Calculated properties

When CdCl2 (Pnnm) is calculated with PBEsol, the shear modulus (Hill average) is 13.54 GPa, the Young's modulus (Hill average) is 35.78 GPa, the Poisson's ratio (Hill average) is 0.321, the longitudinal speed of sound in a polycrystal is 3.517 km/s and the transverse speed of sound in a polycrystal is 1.805 km/s.
When ScInN2 (R-3m) (-0.75% uniaxial strain along [0001]) is calculated with PBE, the lowest optical phonon at the zone centre (negative if imaginary) is 127.8 cm⁻¹ and the mean electronic relative permittivity is 9.222.
We ran the learned potential PET-MAD, at its own relaxed structure and not DFT's on MgSrAs (#139) and found that its volume in a learned potential, at its own relaxed structure is 25.15 Å³ per atom, its formation energy in a learned potential, at its own relaxed structures is -0.965 eV per atom and its energy above rivals in a learned potential, at its own relaxed structures is 106 meV per atom.
We ran r2SCAN on CuScSi (#186) and found that its volume is 15.6 Å³/atom.
We ran optB88-vdW on kotulskite (palladium monotelluride) (#194) (-3.6% uniaxial deformation along [0001], cell otherwise fixed) and found that its density of states within about 0.2 eV of the Fermi level is 0.527 states/eV per atom, its mean Fermi velocity is 5.741 10⁵ m/s, its energy relative to the unstrained cell is 13.33 meV/atom and its uniaxial stress, positive in tension is -5.472 GPa.
We ran PET-OMAD-S (machine-learned potential) on YAlO3 (#156) and found that its volume is 11.9 Å³/atom. Experiment gives YAlO3 (P63/mmc) a volume of 12.34 Å³/atom (diffraction).
When K2VO6P (#9) is calculated with PBEsol, the volume is 16.7 Å³/atom. Experiment gives K2VO6P (P21/c) a volume of 16.20 Å³/atom (296 K, diffraction).
We ran r²SCAN+rVV10 on As2Te2S (#14) and found that its calculated band gap is 1.15 eV.
We ran r2SCAN on Gd2Mo2C3 (C2/m) and found that its net moment is 0.00 μB/atom.
When Li3BaCuSe3 (Pmm2) is calculated with r²SCAN+rVV10, the energy of formation is -1.40 eV/atom.
When Mo2LiNaS4 (#2) is calculated with HSE06, the calculated band gap is 1.47 eV.
We ran PET-OMat-S+D3(BJ) (machine-learned potential) on a two-dimensional structure of ordered WS1.5Se0.5 (#31) (1-layer slab) and found that its cleavage energy is 0.53 J/m2.
When ScMg2NbC (P3m1) is calculated with r2SCAN, the energy of formation is -0.35 eV/atom.
When a hydrogen interstitial (H_{i}) in WCa6H12 (#148) is calculated with the study of a defect (r²SCAN+rVV10, against HSE06's band edges), the defect's formation energy in mid-gap, under the growth that favours it is -0.49 eV.
When alpha-quartz beryllium difluoride (#152) is calculated with r2SCAN, the density is 2.40 g/cm³, the energy above competing phases is -2039 meV/atom and the cohesive energy is 5.36 eV/atom. Experiment gives BeF2 (amorphous) a density of 1.986 g/cm³ (298 K). Experiment gives BeF2 (phase not stated) a cohesive energy of 1502 kJ/mol (atomization energy of the solid).
When strontium oxyorthosilicate (Sr3SiO5) (#130) is calculated with r2SCAN, the energy of formation is -3.22 eV/atom.
When Zn3In2S6 (P3m1) is calculated with r2SCAN, the density is 4.32 g/cm³, the energy above competing phases is 74 meV/atom and the cohesive energy is 3.26 eV/atom. Experimentally, Zn3In2S6 (hexagonal) has a density of 4.23 g/cm³.
When MoNb3Zr2 (#166) is calculated with r2SCAN, the net moment is 0.00 μB/atom.
When NaTl2Bi (Fm-3m) is calculated with PBEsol, the energy of formation is -0.18 eV/atom.
When vacancy-ordered double perovskite cesium hexachloroplatinate(IV) (#225) is calculated with r2SCAN, the energy of formation is -1.53 eV/atom.
When GdFe2Ni3 (P6/mmm) is calculated with r2SCAN, the volume is 14.2 Å³/atom.
When ordered Cs0.25K0.75Se (#5) is calculated with r²SCAN+rVV10, the density is 3.30 g/cm³, the energy above competing phases is 40 meV/atom and the cohesive energy is 2.88 eV/atom.
We ran PBEsol on FeSi-type cobalt monosilicide and found that its volume is 10.5 Å³/atom.
We ran r²SCAN+rVV10 on VAg2O4 (#121) and found that its least plasma energy over polarisations is 1.80 eV, its share of sunlight that a flat surface absorbs is 77 %, its plasmonic quality −ε1/ε2 at 633 nm is 0.00, its reflectance at 633 nm is 15 % and its contrast of the reflectance between polarisations at 633 nm is 7 points.
When GdOs2Si2 (I4/mmm) is calculated with PBEsol, the calculated band gap is 0.00 eV.
When calcium triphosphide (CaP3) (#2) is calculated with r²SCAN+rVV10, the density is 2.78 g/cm³, the energy above competing phases is -35 meV/atom, the cohesive energy is 3.99 eV/atom and the states at Fermi level is 0.01 per eV per atom.
When palladium monoantimonide (PdSb) (#221) is calculated with r2SCAN, the density is 9.72 g/cm³, the energy above competing phases is 251 meV/atom, the cohesive energy is 3.50 eV/atom and the states at Fermi level is 0.41 per eV per atom. When PdSb (sudburyite, P63/mmc) is measured, the density is 9.37 g/cm³ (directly measured).
We ran r²SCAN+rVV10 on Ga3Fe2S7 (#1) and found that its largest atomic moment is 3.50 μB, its magnetisation is 0.00 T and its lead of parallel spins over the best other order is -90 meV per magnetic atom.
When In2IrLi (#225) is calculated with PBEsol, the density of states within about 0.2 eV of the Fermi level is 0.364 states/eV per atom, the mean Fermi velocity is 8.953 10⁵ m/s, the shear modulus (Hill average) is 43.65 GPa, the Young's modulus (Hill average) is 116.6 GPa, the elastic constant C11 is 143.1 GPa and the elastic constant C12 is 106.3 GPa.
We ran PBE on Co8NbTaTi2 (#160) (at 7.5 gigapascals) and found that its volume is 12.0 Å³/atom.
When KMg4P3 (R-3m) is calculated with LAK, the energy of formation is -0.78 eV/atom.
We ran HSE06 on SnHg3Se2F6 (#164) and found that its calculated band gap is 3.50 eV.